crystal & space group & system & lab value & theory & remark & result \\
\hline
In6Au12Ca & R-3 & - & - & DFT-r2SCAN & - & states at the Fermi level per eV per atom of its element (Ca 3d) 0.23; states at the Fermi level per eV per atom of its element (Au 5d) 0.072; states at the Fermi level per eV per atom of its element (In 5s) 0.13; states at the Fermi level per eV per atom of its element (In 5p) 0.35 \\
ordered Sn0.25Ge0.75S & Pm & electrons as charge carriers & - & r2SCAN + spin-orbit coupling & The undoped crystal's own electrons and holes change the coefficient by 10 μV/K or more up to 10¹⁸ per cm³ at 900 K, and the second set's often at heavier doping and lower temperature too. Those values hang on the gap, and on giving electrons and holes the same relaxation time. r2SCAN usually makes a gap too narrow. HSE06 gives these bands a gap of 1.45 eV & highest power factor over relaxation time (300 K) 10 ×10¹⁰ W/(m K² s); highest power factor over relaxation time (600 K) 34 ×10¹⁰ W/(m K² s); highest power factor over relaxation time (900 K) 65 ×10¹⁰ W/(m K² s) \\
BaBOF3 & P21/c & - & - & DFT-r2SCAN & - & bulk modulus 54 GPa \\
V5MgO12 & P1 & - & - & r2SCAN+U & - & gap slope with pressure -15.8 meV/GPa; computed gap slope with log volume 1.97 eV; log moment slope with log volume 0.23; hydrostatic bulk modulus 124 GPa \\
MoCaN3 & C2/m & - & - & DFT-r2SCAN & - & rms displacement along one axis at 0 K (Ca) 0.049 Å; rms displacement along one axis at 0 K (Mo) 0.033 Å; rms displacement along one axis at 0 K (N) 0.057 Å \\
defect chalcopyrite ZnGa2Se4 & I-4 & - & - & DFT-HSE06 & - & energy of formation -0.78 eV per atom \\
Sn3Ir4La2Sb & P-4m2 & - & - & DFT-r2SCAN & metallic, and in good metals electrons carry most of the heat & bulk over shear modulus 3.18; longitudinal sound speed 4.13 km/s; transverse sound speed 1.94 km/s; mean sound speed 2.19 km/s; Debye temperature 233 K; minimum lattice thermal conductivity 0.57 W/(m K) \\
C16H14N2O4 & P-1 & - & - & r2SCAN+rVV10 shifted to the HSE06 gap & - & onset of direct absorption at 1 per μm 3.53 eV; computed onset above band gap 0.00 eV; onset of direct absorption at 10 per μm 3.64 eV; direct absorption at 589 nm 0.00 per μm; efficiency of an ideal solar cell 0.5 μm thick by direct absorption 1.1 % \\
C11H14O3S2 & P21 & - & - & r2SCAN+rVV10 & - & electrons per atom (filled shells, S 3p) 2.8; band centre from the valence band top (filled shells, S 3p) -4.06 eV \\
BaSrSiSe4 & P21/m & - & - & r2SCAN+rVV10 & - & mean Bader basin volume (Ba) 26.4 Å³; mean Bader basin volume (Sr) 20.8 Å³; mean Bader basin volume (Si) 8.0 Å³; mean Bader basin volume (Se) 36.6 Å³ \\
Ba4O3 & R-3m & partner: Ni(111) & - & DFT-PBEsol & - & work of adhesion to Ni(111) by PBEsol 2.40 J/m² \\
CrVO2 & R-3m & - & - & PBEsol+SOC & not the ground state & density of states within about 0.2 eV of the Fermi level 0.733 states/eV per atom; largest spin moment on one atom 2.515 μB; largest orbital moment on one atom, in size 0.018 μB \\
HgRhIr2La2 & C2/m & - & - & optB88-vdW & - & density of states within about 0.4 eV of the Fermi level 0.696 states/eV per atom \\
ZrSi & Pnma & - & - & DFT-r2SCAN & - & permittivity at 633 nm (ε1) 1.6; permittivity at 633 nm (ε2) 19 \\
Cu5Si & Cmmm & - & - & DFT-r2SCAN & - & unscreened plasma energy of free electrons 7.87 eV; least unscreened plasma energy over polarisations 7.51 eV; plasmonic quality −ε1/ε2 at 633 nm 1.6; sunlight absorbed by an opaque piece 24 %; daylight through a 10 nm film 42 %; mean interband ε2 from 800 to 2500 nm 25 \\
FeMg3Si2O8 & Pmc21 & - & Mg1.50Fe0.50SiO4 (alloy, wadsleyite, Imma): bulk modulus = 173 GPa (298 K) & r2SCAN+U & - & bulk modulus 135 GPa \\
BaZrSiO5 & C2/c & - & - & DFT-r2SCAN & - & field gradient Vzz (Ba) 18.3 ×10²¹ V/m²; field gradient's asymmetry (Ba) 0.96; quadrupole coupling size (Ba) 105 MHz; highest NQR line (Ba) 59.7 MHz; field gradient Vzz (Zr) -20.1 ×10²¹ V/m²; field gradient's asymmetry (Zr) 0.56 \\
RuNiLaSrO6 & Pc & - & - & DFT-HSE06 & - & computed least direct gap 2.66 eV \\
ScBaP2O8 & P-3m1 & - & - & DFT-r2SCAN & - & energy of formation -2.92 eV per atom \\
CdCu2SiS4 & Pc & - & CdCu2SiS4 (Pmn21): band gap = 2.52 eV (powder, UV/Vis/NIR diffuse reflectance) & DFT-HSE06 & - & computed band gap 2.55 eV \\
Ga4RuCo2Y & R-3m & - & - & DFT-r2SCAN & - & net moment 0.00 μB per atom \\
MnBaSiSe4 & P21/m & - & - & r2SCAN+rVV10 & without LO-TO splitting & top optical phonon 457 cm⁻¹ \\
HZO glass (Hf:Zr = 79:21) & - & - & - & DFT-r2SCAN & a learned potential made the glass & static dielectric constant 19.028 \\
TaCu3Te4 & P-43m & - & - & DFT-r2SCAN & - & band gap's slope at 300 K -0.19 meV/K; band gap's zero point shift -14 meV; band gap's shift at 300 K -58 meV; band gap's change from 0 to 300 K -44 meV; mean electronic permittivity 8.80 \\
Cu2Ni5Ti & I4/mmm & -1.6% biaxial strain parallel to (001) & - & DFT-r2SCAN & - & volume 11.0 Å³ per atom \\
KZnB3O6 & P-1 & at 300 K & - & DFT-r2SCAN & - & cubic forces at classical thermal displacements percent of harmonic 13 \\
MgSe2 & Pnnm & - & - & DFT-r2SCAN & - & mean on site force constant (Mg) 75 N/m; mean on site force constant (Se) 119 N/m \\
CrBO3 & R-3c & - & - & r2SCAN+U & - & energy above hull 0.0 meV/atom; density 4.24 g/cm³ \\
InO2H & Pmn21 & - & optical gap = 3.7 eV (at an unstated temperature, by diffuse reflectance, on a powder) & GW (G0W0 from r2SCAN) & - & computed band gap 4.03 eV \\
MgCd2STe2 & P3m1 & In substituting for Cd (next to 3 S and 1 Te), 1 in 8 & - & DFT-r2SCAN & - & substitution energy 0.75 eV \\
Hf3PdPt2Zn2Al & Amm2 & - & - & DFT-r2SCAN & - & states at Fermi level with spin-orbit coupling 0.51 per eV per atom \\
CuLa2S4 & P21/c & positive charge carriers (holes) & - & r2SCAN + spin-orbit coupling & - & highest power factor over relaxation time (300 K) 6.8 ×10¹⁰ W/(m K² s); highest power factor over relaxation time (600 K) 9.7 ×10¹⁰ W/(m K² s); highest power factor over relaxation time (900 K) 11 ×10¹⁰ W/(m K² s) \\